Li2 S3 Te1 (space group P2_1/c) / HSE06 hybrid DFT / computed minimum direct energy gap: 1.84 eV / bandgap calculated with spin–orbit coupling (SOC): 1.78 eV / computed minimum direct band gap with spin-orbit coupling: 1.82 eV; vs experiment: band gap = 1.95 eV (powder, diffuse reflectance)
Mg2 S4 Te1 Zn3 (space group I-4m2) / HSE06 hybrid DFT / computed minimum direct energy gap: 2.30 eV / theoretical density: 3.64 g/cc / E_compound − E_competing phases: 97 meV/atom
Al1 Cu1 Te4 Zn2 (space group I-42m) / HSE06 hybrid DFT / computed minimum direct energy gap: 2.26 eV / bandgap calculated with spin–orbit coupling (SOC): 2.02 eV
C12H6N4 (space group P-1) / HSE06 hybrid DFT / computed minimum direct energy gap: 3.54 eV / bandgap calculated with spin–orbit coupling (SOC): 3.53 eV
Cl6 H8 Mo1 N2 (space group C2/m) / HSE06 hybrid DFT / computed minimum direct energy gap: 1.43 eV
Ba2 O18 Te3 V4 (space group C2/c) / DFT (PBEsol) / computed minimum direct energy gap: 2.77 eV
BaZnP2Se6 (space group P312) / HSE06 hybrid DFT / computed minimum direct energy gap: 2.71 eV / theoretical density: 4.21 g/cc / E_compound − E_competing phases: 79 meV/atom
K2NaAlBi2 (space group Ibam) / HSE06 hybrid DFT / computed minimum direct energy gap: 1.10 eV / bandgap calculated with spin–orbit coupling (SOC): 0.52 eV / computed minimum direct band gap with spin-orbit coupling: 0.52 eV
Ho3 K3 Np1 S8 (space group R-3m) / r2SCAN+rVV10 (remark: 4f levels left out) / computed minimum direct energy gap: 1.62 eV
B2 Fe2 O5 (space group P-1) / vdW-DF2 / computed minimum direct energy gap: 0.35 eV; vs experiment: band gap = 3.6 eV (absorption edge from diffuse reflectance)
Br6 K1 Na2 Sc1 (space group R3) / HSE06 hybrid DFT / computed minimum direct energy gap: 4.82 eV / bandgap calculated with spin–orbit coupling (SOC): 4.67 eV / computed minimum direct band gap with spin-orbit coupling: 4.67 eV
Sr3Al2PuO9 (space group P-3m1) / HSE06 hybrid DFT / computed minimum direct energy gap: 2.18 eV
Nb10 O47 Sr22 (space group P1) / HSE06 hybrid DFT / computed minimum direct energy gap: 4.22 eV / bandgap calculated with spin–orbit coupling (SOC): 4.14 eV
RbLuSe2 (space group R-3m) / r2SCAN+rVV10 / computed minimum direct energy gap: 3.12 eV
Br2 Cl4 Cs2 Th1 (space group C2/m) / r2SCAN+rVV10 / computed minimum direct energy gap: 4.86 eV / bandgap calculated with spin–orbit coupling (SOC): 4.74 eV
Al1 Ga1 Se3 Te1 Zn1 (space group P1) / r2SCAN+rVV10 / computed minimum direct energy gap: 2.19 eV / bandgap calculated with spin–orbit coupling (SOC): 2.08 eV